DFT results

1. Y2PdZn7 [P-4m2]: r2SCAN worst-axis ρ$_{0λ}$ 16.8 ×10⁻¹⁶ Ω m²
2. GaAs$_{1-x}$Sb$_x$ (x = 0.875)/Al$_{0.25}$Ga$_{0.75}$As$_{0.25}$Sb$_{0.75}$ on a (001) AlSb substrate: HSE06+SOC barrier height for electrons going from GaAs$_{0.125}$Sb$_{0.875}$ to Al$_{0.25}$Ga$_{0.75}$As$_{0.25}$Sb$_{0.75}$ 0.122 eV, barrier height for holes going from GaAs$_{0.125}$Sb$_{0.875}$ to Al$_{0.25}$Ga$_{0.75}$As$_{0.25}$Sb$_{0.75}$ 0.148 eV, calculated E$_g$(GaAs$_{0.125}$Sb$_{0.875}$) 0.310 eV, calculated E$_g$(Al$_{0.25}$Ga$_{0.75}$As$_{0.25}$Sb$_{0.75}$) 0.580 eV
3. Ni4IrPt3 [C2/m]: r2SCAN local magnetic moment on Ir 0.84 Bohr magnetons
4. rock-salt InSe, (001)-plane biaxial strain: +2.25%, cell clamped out of plane: HSE06 calculated energy band gap 0.00 eV [measured: unstrained InSe (layered bulk crystal, polytype not specified, R3m): band gap = 1.35 eV (optical transmission)]
5. BCPt$_6$Sr$_2$ [P4mm, No. 99], (1+1) SL: vdW-DF3-opt1 DOS within ~0.4 eV of E$_F$ 0.282 states/eV per atom
6. Li3PdGa3O8 [R-3m]: r2SCAN E_above_hull 45 meV atom⁻¹, cohesive energy E$_c$ 4.52 eV atom⁻¹, crystallographic density D$_x$ 5.35 g/cm³
7. RuS$_2$ [Pnnm, No. 58]: r2SCAN Ru 4d orbital occupancy per atom 7.1, centre of gravity of the occupied Ru 4d states with respect to the top of the valence band -2.18 eV, S 3p orbital occupancy per atom 4.2, centre of gravity of the occupied S 3p states with respect to the top of the valence band -4.68 eV
8. Ca$_2$FeO$_6$Rh [P-1, No. 2], (001)-oriented surface, terminated by a half-occupied layer of Fe over O: r2SCAN vertical relaxation of surface iron (negative towards the centre of the slab) -0.38 angstrom